First-principles data

Within r2SCAN, ScAg2 [I4/mmm] is found to have a bare intraband plasma frequency ħω_p of 4.42 eV, a smallest principal value of unscreened ħω_p of 4.13 eV, a lowest plasmon excitation energy of 10.46 eV, a solar absorptance of an opaque sample of 49 %, a fraction of daylight transmitted by a 10-nm-thick film of 25 % and a hyperbolic bandwidth of 0.00 eV.
Within r2SCAN+rVV10, MnPtS4 [C2/m] is found to have a total magnetic moment per atom of 0.50 μ_B/atom.
rock-salt praseodymium(III) nitride was studied in r2SCAN, where its ΔHf equals -1.50 eV per atom. In the lab, PrN (Fm-3m) shows a formation enthalpy of -321.3 kJ/mol (powder, 298 K, oxide melt solution calorimetry).
Ti2W2Cu3 [P3m1] (on the lattice of Ta2Ti2Cu3) was studied in PBEsol, where its DOS near EF (about ±0.2 eV) equals 0.872 states/eV per atom.
Within r2SCAN, Hf4Zr5 [I4/mmm] is found to have a bare intraband plasma frequency ħω_p of 5.11 eV, a lowest plasmon excitation energy of 16.50 eV, a −ε′/ε″ (633 nm) of 0.32, a solar absorptance of an opaque sample of 37 %, a fraction of daylight transmitted by a 10-nm-thick film of 28 % and a hyperbolic bandwidth of 0.00 eV.
Within PBEsol+D3(BJ), KAuSe2 [P4/mbm] (remark: doubtful) is found to have a direction-averaged optical dielectric constant of 8.055 and a directionally averaged long-wavelength refractive index of 2.838.
Ag6Te2Se [C2/m] was studied in r2SCAN, where its ε′(633 nm) equals 8.3 and its optical dielectric constant (imaginary part, 633 nm) equals 8.9.
Within r2SCAN + spin-orbit coupling, Pb5SeS4 [C2/m] is found to have an electronic band gap at the r2SCAN+SOC level of 0.12 eV.
NaNpO2(CO3) [Pmn2_1] was studied in r2SCAN, where its stiffness matrix element C44 equals 12.7 GPa, its stiffness matrix element C55 equals 6.0 GPa and its stiffness matrix element C66 equals 43.1 GPa.
La3SbSe2(010) surface [Immm] was studied in r2SCAN, where its E_surf equals 0.54 J/m^2.
CaYCuSe3 [Cmcm] was studied in HSE06 + spin-orbit coupling, where its intrinsic Seebeck coefficient along the a axis at 900 K equals -573 μV K⁻¹, its thermopower S (undoped, b direction, 900 K) equals -262 μV K⁻¹ and its intrinsic Seebeck coefficient along the c axis at 900 K equals 416 μV K⁻¹.
Hf2InTe4 [P2/m] (+1% strain applied along the [010] axis) was studied in HSE06, where its calculated band gap Eg equals 0.00 eV.